DFT results

Si2H6S (P4_2nm, no. 102) was studied in r2SCAN+D4, where its density equals 1.12 g/cm³ and its energy above competing phases equals 13 meV/atom.
Within PBE, TaTi3Si2Ge2 (Pmmm, no. 47) (-3% (100) biaxial strain) is found to have a volume of 15.3 Å³ per atom.
Within r2SCAN, In3GaAl2N6 (Cm) (-3% uniaxial strain along [100]) is found to have a theoretical smallest direct gap of 1.062 eV.
1T-LiTiS2 (P-3m1) (+1.6% biaxial strain in the (11-20) plane, other dimensions held) was studied in PBE, where its density of states within about 0.2 eV of the Fermi level equals 0.558 states/eV per atom, its mean Fermi velocity equals 3.412 10⁵ m/s, its Drude plasma energy (mean over directions) equals 3.568 eV, its resistivity times mean free path, ρλ (mean over directions) equals 15.27 10⁻¹⁶ Ω m², its energy relative to the unstrained cell equals 4.235 meV/atom and its mean in-plane stress, positive in tension equals 2.342 GPa.
Within r2SCAN, NaAlSi (P4/nmm, no. 129) is found to have a volume of 20.6 Å³ per atom. Measurements on NaAlSi (P4/nmm) find a volume of 21.03 Å³/atom (diffraction).
ordered In0.5Al0.5P (P3m1, no. 156) (-3% (0001) biaxial strain) was studied in PBE, where its hole mass (harmonic mean over directions) equals 0.296 m_e, its energy relative to the unstrained cell equals 21.50 meV/atom and its mean in-plane stress, positive in tension equals -5.061 GPa.
K2Be2O3 (I2_13, no. 199) was studied in r2SCAN+rVV10, where its density equals 2.29 g/cm³, its energy above competing phases equals 95 meV/atom and its cohesive energy equals 4.85 eV/atom.
Li2ZrN2 (P-3m1, no. 164) was studied in r2SCAN, where its density equals 4.38 g/cm³, its energy above competing phases equals -114 meV/atom and its cohesive energy equals 5.00 eV/atom.
Lu2Hf5Zr2C (P-3m1) was studied in r2SCAN, where its density equals 10.91 g/cm³, its cohesive energy equals 6.08 eV/atom and its states at Fermi level equals 1.18 per eV per atom.
Zn2BeTe3 (Imm2, no. 44) was studied in HSE06, where its theoretical band gap equals 2.78 eV.
Within r2SCAN+rVV10, PbO (C2/c, no. 15) is found to have a formation energy of -1.26 eV per atom. When PbO (phase not stated) is measured, the formation enthalpy is -52.1 kcal/mol (298 K).
RuIrCo2 (C2/m, no. 12) was studied in PET-OMat-S (machine-learned potential), where its shear modulus (Hill average) equals 144.2 GPa, its Young's modulus (Hill average) equals 351.4 GPa, its Poisson's ratio (Hill average) equals 0.218, its longitudinal speed of sound in a polycrystal equals 5.442 km/s, its transverse speed of sound in a polycrystal equals 3.267 km/s and its elastic Debye temperature equals 462.0 K.
Ti3Pb (P63/mmc) was studied in PBEsol, where its formation energy equals -0.12 eV per atom.
SrHf3O6F2 (P2/c, no. 13) was studied in r2SCAN+rVV10, where its density equals 7.38 g/cm³ and its cohesive energy equals 7.28 eV/atom.
Al4AsP3 (P-43m) was studied in PBEsol+D3, where its electron effective mass equals 0.29 electron masses.
CsNa2Ag3P2 (R-3m) was studied in r2SCAN, where its theoretical least direct gap equals 0.89 eV.
Within r2SCAN+D4, a sheet of In4TeSeS2 (Cm) (2 layers) is found to have a theoretical smallest direct gap of 1.566 eV.
Na2W4O13 (C2, no. 5) was studied in r2SCAN, where its electronic permittivity equals 4.04, its lowest optical vibration at Γ equals 65 cm⁻¹, its highest vibration at Γ, with the longitudinal shift equals 982 cm⁻¹ and its mean frequency of the polar vibrations equals 199 cm⁻¹.
Eu2Lu4Zn3Al3 (I4/mmm, no. 139) was studied in r2SCAN, where its shear modulus equals 35 GPa and its Young's modulus equals 87 GPa.
TiAgCu2 (I-4m2) was studied in PBE, where its density of states within about 0.2 eV of the Fermi level equals 0.854 states/eV per atom and its mean Fermi velocity equals 2.699 10⁵ m/s.
Within r2SCAN, PbCd2O4 (Pbam) is found to have a density of 8.78 g/cm³, an energy above competing phases of -14 meV/atom and a cohesive energy of 3.51 eV/atom.
A 2D form of PbHgTe2 (R3m, no. 160) (layer count 2) was studied in optB86b-vdW (remark: doubtful), where its surface electron affinity equals 4.92 eV.
Within r2SCAN, Ca2Pb (Pnma, no. 62) is found to have a magnetic moment of 0.00 μB per atom.
Li3Au (Fm-3m, no. 225) was studied in PBEsol, where its density of states within about 0.2 eV of the Fermi level equals 0.328 states/eV per atom, its mean Fermi velocity equals 7.251 10⁵ m/s and its Drude plasma energy (mean over directions) equals 5.905 eV.
LiRaPo3 (Cmcm, no. 63) was studied in r2SCAN+rVV10, where its width of the clear window above the lowest plasmon equals 0.00 eV, its width of the hyperbolic range of photon energy equals 2.16 eV, its chroma C* equals 51, its lightness L* equals 80, its redness a* equals -3 and its yellowness b* equals 51.
Ba2ZrSi2O8 (P4bm, no. 100) was studied in r2SCAN, where its theoretical band gap equals 5.02 eV.
Within PBEsol, Al2AsSb (P-4m2) (remark: doubtful) is found to have a mean electronic relative permittivity of 11.30, a mean lattice thermal conductivity at 300 K of 36.03 W/(m K), a lattice thermal conductivity across the c axis at 300 K of 38.07 W/(m K), a lattice thermal conductivity along the c axis at 300 K of 31.95 W/(m K), a mean lattice thermal conductivity at 300 K with a single isotope of each element of 36.65 W/(m K) and a long-wavelength refractive index (mean over directions) of 3.362.
CsBeSbAs (I4/mmm, no. 139) was studied in PBE, where its formation energy equals -0.22 eV per atom.
LiFeO2 (Pbcn) was studied in r2SCAN+U, where its formation energy equals -1.88 eV per atom. Experiment gives LiFeO2 (alloy, Fm-3m) a formation enthalpy of -750.7 kJ/mol (solution calorimetry).
Zr2AsTe2 (R-3m, no. 166) was studied in r2SCAN+rVV10, where its formation energy equals -1.19 eV per atom.
BaBi2NiO6 (P2_1, no. 4) was studied in r2SCAN+U, where its theoretical band gap equals 1.46 eV.
Cu4TiTe4 (P-43m, no. 215) was studied in HSE06, where its theoretical band gap equals 1.67 eV.